In experiments on RuAl2 (orthorhombic TiSi2 type, Fddd), the heat capacity is 62.01 J/(mol K) (ceramic, 300 K, laser flash). PET-OMAD-S (machine-learned potential) predicts that RuAl2 (Pnma) has a minimum optical phonon frequency ω$_{min}$ at the Γ point (imaginary modes negative) of 97.13 1/cm, a directionally averaged linear coefficient of thermal expansion (CTE) at 300 K of 9.062 10⁻⁶/K, a Grüneisen parameter at 300 K of 1.700, a molar heat capacity at constant pressure and 300 K of 66.03 J/(mol K) and a S_298.15 of 69.24 J/(mol K).
r2SCAN gives tetragonal ordered In$_{0.25}$Ga$_{0.5}$Al$_{0.25}$Sb (I$\bar{4}$) a minimum optical phonon frequency ω$_{min}$ at the Γ point (imaginary modes negative) of 55.93 1/cm, a directionally averaged linear coefficient of thermal expansion (CTE) at 300 K of 5.627 10⁻⁶/K, a Grüneisen parameter at 300 K of 0.675, a molar heat capacity at constant pressure and 300 K of 47.40 J/(mol K) and a S_298.15 of 75.54 J/(mol K).
PBEsol gives orthorhombic ordered Ga$_{0.75}$Al$_{0.25}$P$_{0.5}$As$_{0.5}$ (Cmm2) a minimum optical phonon frequency ω$_{min}$ at the Γ point (imaginary modes negative) of 77.58 1/cm, a directionally averaged linear coefficient of thermal expansion (CTE) at 300 K of 4.583 10⁻⁶/K, a Grüneisen parameter at 300 K of 0.617, a molar heat capacity at constant pressure and 300 K of 44.66 J/(mol K) and a S_298.15 of 57.08 J/(mol K).
When BaTiO3 (P4mm) at ambient pressure is measured, the linear thermal expansion coefficient is 6 10⁻⁶/K (273 to 323 K), the linear thermal expansion coefficient is 6.2 10⁻⁶/K (single crystal, along c, 277 to 293 K) and the heat capacity is 97.69 J/(mol K) (298 K). When BaTiO3 (tetragonal perovskite, P4mm) at ambient pressure is measured, the Grüneisen parameter is 1 (293 K). When BaTiO3 (tetragonal, P4mm) at ambient pressure is measured, the linear thermal expansion coefficient is 15.7 10⁻⁶/K (single crystal, in the basal plane, 293 K). PBEsol predicts that rhombohedral barium metatitanate (BaTiO3) (R3m) (at 5 GPa) has a minimum optical phonon frequency ω$_{min}$ at the Γ point (imaginary modes negative) of 128.7 1/cm, a directionally averaged linear coefficient of thermal expansion (CTE) at 300 K of 3.705 10⁻⁶/K, an in-plane (⊥ c) coefficient of linear thermal expansion at 300 K of 5.326 10⁻⁶/K, a linear expansion coefficient α$_{∥c}$ at 300 K of 0.463 10⁻⁶/K, a Grüneisen parameter at 300 K of 0.660 and a molar heat capacity at constant pressure and 300 K of 100.80 J/(mol K).